Computed values

Calculations on AgBaF6Y in P-31c with DFT-r2SCAN yield an elastic modulus c11 of 63.1 GPa, an elastic modulus c12 of 49.3 GPa, an elastic modulus c13 of 42.2 GPa, an elastic modulus c33 of 46.4 GPa, an elastic modulus c44 of 23.4 GPa and an elastic modulus c15 of 4.3 GPa.
With DFT-r2SCAN, we obtain for Al3CuY2 in P6_3/mmc an elastic modulus c11 of 177 GPa, an elastic modulus c12 of 48.7 GPa, an elastic modulus c13 of 38.6 GPa, an elastic modulus c33 of 170 GPa and an elastic modulus c44 of 54.4 GPa.
With DFT-r2SCAN, we obtain for MoTi2 in C2/m an elastic modulus c11 of 261 GPa, an elastic modulus c12 of 111 GPa, an elastic modulus c13 of 93.2 GPa, an elastic modulus c22 of 228 GPa, an elastic modulus c23 of 115 GPa and an elastic modulus c33 of 229 GPa.
Calculations on Ca2O6PtY in P2_1/c with DFT-r2SCAN yield an elastic modulus c44 of 66.3 GPa, an elastic modulus c55 of 47.8 GPa, an elastic modulus c66 of 70.2 GPa, an elastic modulus c15 of -2.9 GPa, an elastic modulus c25 of 7.4 GPa and an elastic modulus c35 of -3.8 GPa.
Calculations on C5H8BrIN2OS in P-1 with r2SCAN+rVV10 yield an elastic modulus c11 of 20.5 GPa, an elastic modulus c12 of 9.1 GPa, an elastic modulus c13 of 6.6 GPa, an elastic modulus c22 of 29.9 GPa, an elastic modulus c23 of 15.6 GPa and an elastic modulus c33 of 18.3 GPa.
Calculations on Nb6SbTe in Pm-3 with DFT-r2SCAN yield an elastic modulus c11 of 336 GPa, an elastic modulus c12 of 103 GPa and an elastic modulus c44 of 79.1 GPa.
Calculations on Al2La8Ni in C2/m with DFT-r2SCAN yield an elastic modulus c46 of 2.8 GPa.
With DFT-r2SCAN, we obtain for AlC2Hf4S in P-6m2 an elastic modulus c11 of 325 GPa, an elastic modulus c12 of 69.9 GPa, an elastic modulus c13 of 86.2 GPa, an elastic modulus c33 of 300 GPa and an elastic modulus c44 of 130 GPa.
With DFT-r2SCAN, we obtain for berlinite (AlO4P) an elastic modulus c11 of 67.7 GPa, an elastic modulus c12 of 10.7 GPa, an elastic modulus c13 of 13.3 GPa, an elastic modulus c33 of 88.6 GPa, an elastic modulus c44 of 44.0 GPa and an elastic modulus c14 of 13.1 GPa. Experimentally, it has a C11 of 67 GPa (berlinite, single crystal), a C12 of 10.5 GPa (berlinite, single crystal), a C13 of 13.1 GPa (berlinite, single crystal, approximately constant field), a C33 of 85.8 GPa (experiment quoted from Chang) and a C44 of 43.2 GPa (experiment quoted from Chang).
Calculations on La2Te4SO14 in P-1 with DFT-r2SCAN yield an elastic modulus c24 of 3.4 GPa, an elastic modulus c25 of 1.4 GPa, an elastic modulus c26 of -1.5 GPa, an elastic modulus c34 of 9.7 GPa, an elastic modulus c35 of 6.7 GPa and an elastic modulus c36 of 5.1 GPa.
Calculations on Co2Ge2Lu in I4/mmm with DFT-r2SCAN yield an elastic modulus c11 of 205 GPa, an elastic modulus c12 of 64.7 GPa, an elastic modulus c13 of 75.7 GPa, an elastic modulus c33 of 227 GPa, an elastic modulus c44 of 85.8 GPa and an elastic modulus c66 of 94.6 GPa.
With r2SCAN and HSE06, we obtain for AlInMnS4 in I-4 an elastic modulus c16 of 3.1 GPa.
Calculations on Mo4NbTa5 in P4/mmm with DFT-r2SCAN yield an elastic modulus c11 of 353 GPa, an elastic modulus c12 of 166 GPa, an elastic modulus c13 of 164 GPa, an elastic modulus c33 of 336 GPa, an elastic modulus c44 of 49.7 GPa and an elastic modulus c66 of 47.9 GPa.
Calculations on LaS3Y in Pnma with DFT-r2SCAN yield an elastic modulus c11 of 102 GPa, an elastic modulus c12 of 60.5 GPa, an elastic modulus c13 of 64.5 GPa, an elastic modulus c22 of 158 GPa, an elastic modulus c23 of 55.7 GPa and an elastic modulus c33 of 108 GPa.
Calculations on In3Mg4Pd2 in C2/m with DFT-r2SCAN yield an elastic modulus c46 of -12.3 GPa.
With DFT-r2SCAN, we obtain for Co6Ga5Mg in Immm an elastic modulus c11 of 289 GPa, an elastic modulus c12 of 98.1 GPa, an elastic modulus c13 of 47.1 GPa, an elastic modulus c22 of 259 GPa, an elastic modulus c23 of 102 GPa and an elastic modulus c33 of 287 GPa.
With r2SCAN+rVV10, we obtain for As2InSe3Y6 in C2/m an elastic modulus c44 of 77.1 GPa, an elastic modulus c55 of 39.4 GPa, an elastic modulus c66 of 35.3 GPa, an elastic modulus c15 of 17.4 GPa, an elastic modulus c25 of -10.3 GPa and an elastic modulus c35 of -8.0 GPa.
Calculations on GePdSr2 in Amm2 with DFT-r2SCAN yield an elastic modulus c11 of 64.0 GPa, an elastic modulus c12 of 20.8 GPa, an elastic modulus c13 of 35.0 GPa, an elastic modulus c22 of 65.3 GPa, an elastic modulus c23 of 28.7 GPa and an elastic modulus c33 of 64.6 GPa.
With r2SCAN+rVV10, we obtain for AuP2Sr2 in C2/m an elastic modulus c44 of 42.5 GPa, an elastic modulus c55 of 47.2 GPa, an elastic modulus c66 of 22.6 GPa, an elastic modulus c15 of -16.3 GPa, an elastic modulus c25 of -5.4 GPa and an elastic modulus c35 of -1.0 GPa.
Calculations on Al2Ga5 in P4/mbm with DFT-r2SCAN yield an elastic modulus c11 of 79.6 GPa, an elastic modulus c12 of 58.1 GPa, an elastic modulus c13 of 52.7 GPa, an elastic modulus c33 of 99.1 GPa, an elastic modulus c44 of 22.7 GPa and an elastic modulus c66 of 9.8 GPa.
Calculations on CHf2In in R-3m with DFT-r2SCAN yield an elastic modulus c11 of 292 GPa, an elastic modulus c12 of 64.3 GPa, an elastic modulus c13 of 64.1 GPa, an elastic modulus c33 of 261 GPa, an elastic modulus c44 of 79.0 GPa and an elastic modulus c14 of 24.9 GPa.
With r2SCAN+rVV10, we obtain for Ag2CdP2S6 in C2/c an elastic modulus c44 of 5.7 GPa, an elastic modulus c55 of 8.2 GPa, an elastic modulus c66 of 27.1 GPa, an elastic modulus c15 of -0.8 GPa, an elastic modulus c25 of -0.4 GPa and an elastic modulus c35 of 1.5 GPa.
Calculations on Ga2Mg3Zn in Cmmm with DFT-r2SCAN yield an elastic modulus c44 of 25.2 GPa, an elastic modulus c55 of 25.8 GPa and an elastic modulus c66 of 30.3 GPa.
Calculations on Rh4Ir5Pt in C2/m with DFT-r2SCAN yield an elastic modulus c11 of 616 GPa, an elastic modulus c12 of 157 GPa, an elastic modulus c13 of 210 GPa, an elastic modulus c22 of 612 GPa, an elastic modulus c23 of 223 GPa and an elastic modulus c33 of 541 GPa.